Simulation summary

We ran hybrid DFT (HSE06) on ZnCr₂Se₄ [#227] and found that its high-frequency relative permittivity is 8.84, its refractive index is 2.97, its birefringence is 0.000, its R (below Eg) is 0.247 and its electronic contribution to the polarizability is 25.2 Å³ per formula unit. As measured, it has an electronic permittivity of 8 (cubic normal spinel, single crystal, 295 K, Lorentz fit of infrared reflectivity up to 5000 cm-1).
We ran DFT (r2SCAN) on RuP₃O₉ [#2] (T/K = 300) and found that its lattice thermal conductivity is 5.9 W/m·K, its isotopically pure lattice thermal conductivity is 5.9 W/m·K, its lattice thermal conductivity κL for 100 nm grains is 4.0 W/m·K, its phononic thermal diffusivity is 3.3 mm²/s, its isochoric heat capacity per unit volume is 1.81 MJ/(m³ K) and its specific-heat-weighted anharmonic phonon linewidth in percent of frequency is 1.3.
When CuAs₂O₄ (copper(II) metaarsenite) [#135] is calculated with MS2, the ΔHf is -1.11 eV/atom.
When Sr₂FeAuO₆ [#12] is calculated with r2SCAN+U, the K/μ is 5.80, the speed of longitudinal sound waves is 5.28 km s⁻¹, the shear-wave speed cs is 1.98 km s⁻¹, the average sound velocity is 2.24 km s⁻¹, the Debye temperature TD is 289 K and the κph,min is 0.96 W/m·K.
We ran PET-OMAD-S (machine-learned potential) on neutral indium on the antimony site (next to 1 Al and 3 In) in In₃Al₂AsSb₄ [#5] (pure-element reservoirs, 30-atom supercell) and found that its E_f is 1.62 eV.
When ilmenite NiTiO3 [R-3] is calculated with DFT (PBEsol) (remark: not the ground state), the ΔHf is -2.13 eV/atom. In the lab, it shows a formation enthalpy of -1202.4 kJ/mol (298 K).
We ran DFT (r2SCAN) on wurtzite lithium chloride and found that its highest AO figure of merit for longitudinal acoustic waves is 3.17 10⁻¹⁵ s³/kg, its maximum n⁷p²/(ρv) for Brillouin scattering is 88.2 10⁻⁹ m² s/kg, its mean refractive index change per unit pressure is 11.88 10⁻³ per GPa and its highest photoelastic stress coefficient is 4.13 per TPa.
We ran r2SCAN shifted to the HSE06 gap on CoGaCr4S8 [F-43m] and found that its coefficient of direct absorption for 589 nm light is 16 per μm and its ideal solar cell efficiency for a 0.5 μm thick absorber with direct absorption only is 25.7 %.